DFT (PBEsol) gives C1 Ga1 V2 (P63/mmc) (+3.6% uniaxial strain along [11-20], other dimensions held) a lowest optical phonon frequency at Γ (imaginary shown as negative) of 93.90 cm⁻¹.

r2SCAN+rVV10 gives C6H3O2NCl2 (P-1) a nitrogen electric field gradient (Vzz) of -2.02 ×10²¹ V/m², a N quadrupolar asymmetry parameter ηQ of 0.24, an abs(CQ) for N of 0.997 MHz and a frequency of the uppermost N NQR line of 0.806 MHz.

DFT (r2SCAN) gives N4 Rb2 Th1 U1 (P2/m) a 6d orbital population per U atom (occupied states) of 2.0, a band center ε_6d − E_VBM of occupied U states of -2.55 eV, a 5f orbital population per U atom (occupied states) of 2.6, a band center ε_5f − E_VBM of occupied U states of -1.32 eV, a 2p orbital population per N atom (occupied states) of 3.9 and a band center ε_2p − E_VBM of occupied N states of -1.76 eV.

PET-OMat-S (machine-learned potential) gives the (010) face of Hf1 N6 Sc5 (C2/m) (9.5 Å film) a surface energy per unit area of 2.40 J/m2.

HSE06 with spin–orbit coupling gives n-type conduction in C6H12O14P2Zn (P-1) a 900 K Seebeck coefficient when doped to 1e+18 carriers per cubic centimeter of -745 μV/K, a 900 K Seebeck coefficient when doped to 1e+19 carriers per cubic centimeter of -546 μV/K, a 900 K Seebeck coefficient when doped to 1e+20 carriers per cubic centimeter of -347 μV/K and a 900 K Seebeck coefficient when doped to 1e+21 carriers per cubic centimeter of -140 μV/K.

As measured, Sb2 V3 (Fe3Sn2-type, rhombohedral, R-3m) has a Debye temperature of 237 K (powder, calorimetric, specific heat). DFT (r2SCAN) predicts that Sb2 V3 (C2/m) (remark: metallic, and in good metals electrons carry most of the heat) has a ratio of bulk to shear moduli (K/G) of 1.03, a longitudinal sound velocity vL of 4.46 km/s, a speed of sound (transverse waves) of 2.90 km/s, a Debye-averaged speed of sound of 3.18 km/s, a Debye temperature (ΘD) of 357 K and a minimum lattice thermal conductivity of 0.81 W/(m K).

Experimentally, Ga2O3 (C2/m) has a bulk modulus of 185 GPa (β, Voigt average from measured single-crystal stiffnesses). PET-MAD, Reuss's bound at 300 K, on a structure that the potential relaxed and DFT didn't gives beta-Ga2O3 (C2/m) a bulk elastic modulus of 171 GPa.

DFT (r2SCAN) predicts that Co1 Cu10 Ni5 (Cmmm) has a V/N of 11.1 Å³ per atom.

r2SCAN with HSE06 band edges predicts that Li on Si's site in LiSi2N3 (Cmc21) has a (3-/2-) charge transition level above the VBM of 3.35 eV and a (3-/2-) charge transition level below the CBM of 3.15 eV.

In experiments on Br3 Sc1 (R-3), the optical gap is 3.5 eV (p to d band edge, approximate, optical absorption). GW (G₀W₀@r2SCAN) gives Br3 Sc1 (R-3) a computed bandgap energy of 5.41 eV.

Eliashberg theory (on r2SCAN's linear response, with PBEsol's spin-orbit correction) gives Au1 Mg1 Y1 (P-62m) a λ × mean-squared phonon energy from r2SCAN (SOC correction included, if any) of 84 meV² and an electron-phonon-coupling-weighted log-average phonon energy of 10.9 meV.

r2SCAN+U predicts that Fe2 O9 Ru1 Sr3 (P-3m1) has a μ_Fe of 3.73 μ_B and a μ_Ru of -1.41 μ_B.

DFT (r2SCAN) predicts that Cu5 Pt1 (Cmmm) has a V/N of 12.2 Å³ per atom.

r2SCAN with spin–orbit coupling gives Cd1 F10 Hg4 (I4/m) a hole-band spin splitting of 0.00 meV, a valence-band spin-splitting strength αv of 0.00 eV Å, a CB spin splitting of 0.00 meV and a spin-splitting strength α in the conduction band of 0.00 eV Å.

r2SCAN+rVV10 gives As1 Sb1 Sn1 Zn1 (I212121) a shear modulus G of 30.1 GPa, a Young's modulus of 76.6 GPa, a Poisson ratio of 0.27, a crystallographic density Dx of 5.66 g/cm³, a hydrostatic bulk modulus of 56.1 GPa and a universal anisotropy index A^U of 0.55.

DFT (r2SCAN) predicts that L21 Ni2MnGa has an interband imaginary permittivity ε″ at 0.5 eV of 7.1, an interband imaginary permittivity ε″ at 0.75 eV of 7.7, an interband imaginary permittivity ε″ at 1 eV of 11, an interband imaginary permittivity ε″ at 1.25 eV of 6.1, an interband imaginary permittivity ε″ at 1.5 eV of 7.7 and an interband imaginary permittivity ε″ at 2 eV of 13.

r2SCAN+rVV10 predicts that NbVO5 (Cm) has a crystallographic density Dx of 4.09 g/cm³, an energy above the lowest-energy combination of other phases of 61 meV atom⁻¹ and an E_coh per atom of 6.38 eV atom⁻¹.

DFT (r2SCAN) predicts that Dion–Jacobson CsLaTa2O7 has an E_hull of 3 meV atom⁻¹, an E_coh per atom of 6.89 eV atom⁻¹, a crystallographic density Dx of 7.15 g/cm³ and a formation enthalpy with spin-orbit coupling of -3.214 eV atom⁻¹.

PET-OMat-S (machine-learned potential) gives H1 Na2 P1 Zn1 (P21/m) a formation energy of -0.34 eV atom⁻¹.

r2SCAN with HSE06 band edges gives F vacancy in Y(CN2)F (P21/m) a (0/1+) charge transition level above the VBM of 3.75 eV, a donor ionization energy (0/1+) of 0.81 eV, an acceptor ionization energy (1-/0) of 4.01 eV and a (1-/0) charge transition level below the CBM of 0.54 eV.

r2SCAN+rVV10 gives amorphous Ta2O5-HfO2-ZrO2-SiO2 (molar ratio 41.8:25.5:25.5:7.1) (remark: a learned potential made the glass) a mass density ρm of 7.27 g/cm³.

r2SCAN+U and PBEsol+U predicts that Ba3CoMn2O9 (C2/m) has a high-frequency dielectric constant ε∞ of 6.54, an ε_ion of 14.4, an index of refraction of 2.56, a birefringence of 0.449, a reflectance R (hν < Eg) of 0.192 and an electronic part of the polarisability (αel) of 29.9 Å³ per formula unit.

DFT (r2SCAN) predicts that Cu1 O4 Ru1 Zn1 (Imma) has a formation energy of -1.15 eV atom⁻¹.

DFT (r2SCAN) predicts that Li1 N2 U1 (I41/amd) (at 600 K) has a lattice thermal conductivity along the a axis within a single 100 nm grain of 3.3 W/(m K), a lattice thermal conductivity along the b axis within a single 100 nm grain of 3.3 W/(m K) and a lattice contribution to the thermal conductivity along c within one grain of size 100 nm of 3.2 W/(m K).